[GGA-PBEsol] KRh2P2 (I4/mmm): volume per atom = 19.4 Å^3/atom; vs experiment: volume 19.59 Å³/atom (diffraction)
[r2SCAN meta-GGA] Si7P6S2 (P2/m): enthalpy of formation = -0.25 eV per atom
[r2SCAN meta-GGA] K2MnIO6 (I4/mmm): ρ = 4.80 g/cm³, cohesive energy = 3.60 eV per atom
[r²SCAN+D3(BJ)] ZrMo2O8 (P-3m1), sheet, 2 layers: hole effective mass (harmonic mean over directions) = 4.923 mₑ